Computed values

Q: What does r2SCAN+rVV10 give for RuAu2Br6 in C2/c, #15?
A: The energy above hull is 53 meV/atom, the cohesive energy is 2.78 eV/atom, the states at Fermi level is 0.24 per eV per atom, the unenhanced Sommerfeld coefficient is 5.04 mJ/(mol K²), the density is 6.41 g/cm³ and the formation energy with spin-orbit coupling is -0.190 eV/atom.

Task: estimate the r2SCAN+rVV10 result for RuAg3Br6Cl2 in C2/m, #12.
Answer: energy above hull 32 meV/atom, cohesive energy 2.75 eV/atom, states at Fermi level 0.39 per eV per atom, unenhanced Sommerfeld coefficient 11.0 mJ/(mol K²) and density 5.23 g/cm³

Task: estimate the PBEsol+DMFT result for Al3AgNiPtZr3 in P-62c, #190.
Answer: electronic heat capacity coefficient γ 9.783 mJ/(mol K²)

Q: What does r2SCAN, harmonic give for Ga2TeSe2 in Cc, #9?
A: The ratio of the lowest phonon gap's upper edge to its lower (1 if there is no gap) by r2SCAN is 1.1, the zero-point energy by r2SCAN is 27.1 meV per atom, the vibrational entropy at 298 K by r2SCAN is 191.5 J/(mol K) and the harmonic heat capacity per volume at 298 K by r2SCAN is 1.45 MJ/(m³·K).

Task: estimate the PBEsol+DMFT result for ordered V2Ge0.5Si0.5N in P-6m2, #187.
Answer: electronic heat capacity coefficient γ 12.584 mJ/(mol K²)

Q: What does r2SCAN+rVV10 give for Gd2GeI2 in P-3m1, #164?
A: The vibrational entropy (50 K) is 38.0 J/(mol K), the vibrational entropy (100 K) is 97.0 J/(mol K), the vibrational entropy (200 K) is 174.5 J/(mol K), the vibrational entropy (298 K) is 222.5 J/(mol K), the vibrational entropy (600 K) is 308.5 J/(mol K) and the vibrational entropy (1000 K) is 372.0 J/(mol K).

Task: estimate the PBEsol+DMFT result for ZrMo2N in Cmmm, #65.
Answer: electronic heat capacity coefficient γ 9.392 mJ/(mol K²)

Task: estimate the r²SCAN result for RuTiB in Pbam, #55.
Answer: energy above hull 9 meV/atom, cohesive energy 6.56 eV/atom, states at Fermi level 0.28 per eV per atom, unenhanced Sommerfeld coefficient 1.98 mJ/(mol K²) and density 7.73 g/cm³

Task: estimate the r²SCAN result for Ni3Hf in P63/mmc, #194.
Answer: energy above hull 11 meV/atom, cohesive energy 5.57 eV/atom, states at Fermi level 0.27 per eV per atom, unenhanced Sommerfeld coefficient 2.56 mJ/(mol K²), density 11.7 g/cm³ and formation energy with spin-orbit coupling -0.496 eV/atom

Q: What does r²SCAN give for Sn3AlRu4 in Im-3m, #229?
A: The mean linear thermal expansion coefficient at 300 K is 9.220 10⁻⁶/K, the mean Grüneisen parameter at 300 K is 2.264, the heat capacity at constant pressure at 300 K is 192.32 J/(mol K) and the entropy at 298.15 K is 252.56 J/(mol K).

Task: estimate the r²SCAN result for CsBiMo2O8 in P-3.
Answer: isochoric heat capacity (50 K) 95 J/(mol K), isochoric heat capacity (100 K) 149 J/(mol K), isochoric heat capacity (200 K) 205 J/(mol K), isochoric heat capacity (298 K) 235 J/(mol K), isochoric heat capacity (600 K) 276 J/(mol K) and isochoric heat capacity (1000 K) 290 J/(mol K)

Task: estimate the r²SCAN result for BaCaAu2Al2 in P-3m1.
Answer: energy above hull 87 meV/atom, cohesive energy 3.66 eV/atom, states at Fermi level 0.66 per eV per atom, unenhanced Sommerfeld coefficient 9.36 mJ/(mol K²), density 6.85 g/cm³ and formation energy with spin-orbit coupling -0.661 eV/atom

Task: estimate the r²SCAN result for Nb5Ru6Au in Immm.
Answer: energy above hull 47 meV/atom, cohesive energy 6.35 eV/atom, states at Fermi level 0.84 per eV per atom, unenhanced Sommerfeld coefficient 23.8 mJ/(mol K²), density 11.16 g/cm³ and formation energy with spin-orbit coupling -0.242 eV/atom

Task: estimate the r2SCAN+rVV10 result for PaMn2Na2Se6 in C2/m, #12.
Answer: energy above hull 20 meV/atom, cohesive energy 4.16 eV/atom, states at Fermi level 0.18 per eV per atom, unenhanced Sommerfeld coefficient 4.6 mJ/(mol K²), density 5.29 g/cm³ and formation energy with spin-orbit coupling -1.236 eV/atom

Q: What does r2SCAN+rVV10 give for amorphous Sn–Ge–Sb–Se (5 at.% Sn, 22 at.% Ge, 14 at.% Sb and 59 at.% Se) (remark: a learned potential made the glass)?
A: The vibrational entropy at 300 K is 5.09 k_B per atom and the zero-point energy is 25.0 meV/atom.

Task: estimate the r²SCAN result for LiFeP in P4/nmm.
Answer: energy above hull 0.0 meV/atom, cohesive energy 3.81 eV/atom, states at Fermi level 0.11 per eV per atom, unenhanced Sommerfeld coefficient 0.78 mJ/(mol K²) and density 3.71 g/cm³
As measured, it has a Sommerfeld coefficient of 16.08 mJ/(mol K²) (at low temperatures, from the heat capacity above Tc, on a polycrystal).